Ionization potential
- thallium (Tl): 589 kJ/mol
- lead (Pb): 716 kJ/mol
- bismuth (Bi): 703 kJ/mol
- polonium (Po): 812 kJ/mol
- astatine (At): 899 kJ/mol
- radon (Rn): 1037 kJ/mol
- francium (Fr): 393 kJ/mol
- radium (Ra): 509 kJ/mol
- actinium (Ac): 519 kJ/mol
- thorium (Th): 609 kJ/mol